Calculations on AgPbBrCl2 (space group P21/m) with r²SCAN+rVV10 yield a volume of 26.5 Å³ per atom.

With r²SCAN, we obtain for LaCo4Ge6 (space group I-42m) a volume of 15.6 Å³ per atom.

With r²SCAN+rVV10, we obtain for CsNa2I3 (space group Immm) a volume of 41.5 Å³ per atom.

Calculations on Li4Ag3Se (space group Cmcm) with r²SCAN yield a volume of 16.9 Å³ per atom.

Calculations on Ni2RuRh3 (space group Fddd) with r²SCAN yield a volume of 12.8 Å³ per atom.

Calculations on CoScCl6 (space group C2) with r²SCAN+U+rVV10 yield a volume of 22.9 Å³ per atom.

With r²SCAN, we obtain for Pd2F5 (space group C2/c) a volume of 13.2 Å³ per atom.

With r²SCAN, we obtain for Sc2MgAg2 (space group P4/mbm) a volume of 20.9 Å³ per atom.

With r²SCAN, we obtain for KMn4Ir2As2 (space group P4/mmm) a volume of 18.4 Å³ per atom.

Calculations on LiLaS2 (space group I41/amd) with HSE06 yield a volume of 23.8 Å³ per atom.

With r²SCAN, we obtain for CdCu4In (space group F-43m) a volume of 14.5 Å³ per atom.

With r²SCAN, we obtain for ZnCo3Te4 (space group P-43m) a volume of 27.0 Å³ per atom.

Calculations on the random-alloy phase of CexLa1−xFe2P2 (x = 0.25) (space group I4/mmm) with r²SCAN yield a volume of 16.8 Å³ per atom.

With optB88-vdW, we obtain for NbW2B6 (space group R-3m) a volume of 9.1 Å³ per atom.

Calculations on MgZnSiAl2 (space group I4mm) (+3% uniaxial strain along [110]) with r²SCAN yield a volume of 17.8 Å³ per atom.

Calculations on ScGaAl2N4 (space group P3m1) (+1% uniaxial strain along [0001]) with r²SCAN yield a volume of 11.7 Å³ per atom.

With r²SCAN, we obtain for CaCrCoP2 (space group I-4m2) a volume of 15.9 Å³ per atom.

Calculations on SrAuCuSi2 (space group F222) with PBEsol yield a volume of 18.1 Å³ per atom.

Calculations on HfTiSi (space group Ima2) with BEEF-vdW yield a volume of 17.2 Å³ per atom.

Calculations on ordered MgW0.5Mo0.5O3 (space group P21/c) with r²SCAN+U yield a volume of 10.8 Å³ per atom.

With r²SCAN, we obtain for Cs2PBr5 (space group I4mm) a volume of 39.4 Å³ per atom.

With r²SCAN, we obtain for EuPdGe3 (space group I4mm) a volume of 20.1 Å³ per atom.

With r²SCAN+rVV10, we obtain for Y6SnSb2Te3 (space group C2/m) a volume of 29.5 Å³ per atom.

With r²SCAN, we obtain for Sr3Mg3Ag8 (space group Immm) a volume of 23.6 Å³ per atom.

Calculations on FePt3Ni3 (space group Cm) with SevenNet-0 (machine-learned potential) yield a volume of 13.0 Å³ per atom.

With vdW-DF3-opt2, we obtain for ZrAgCu4 (space group F-43m) a volume of 13.8 Å³ per atom.

With r²SCAN+rVV10, we obtain for Fe3VS4 (space group P63mc) a volume of 14.8 Å³ per atom.

Calculations on the random-alloy phase of CaVxTi1−xO3 (x = 0.75) (space group Pnma) with r²SCAN+U yield a volume of 10.9 Å³ per atom.

Calculations on Sr3P2 (space group I-42d) with r²SCAN+rVV10 yield a volume of 30.0 Å³ per atom.

Calculations on NiW3B4 (space group Cm) with PET-OMat-S (machine-learned potential) yield a volume of 10.1 Å³ per atom.

With HSE06, we obtain for Ti2InN (space group R3m) a volume of 14.1 Å³ per atom.

Calculations on Li2O2 (space group C2/m) with r²SCAN yield a volume of 8.8 Å³ per atom. When Li2O2 (P63/mmc) is measured, the volume is 8.37 Å³/atom (diffraction).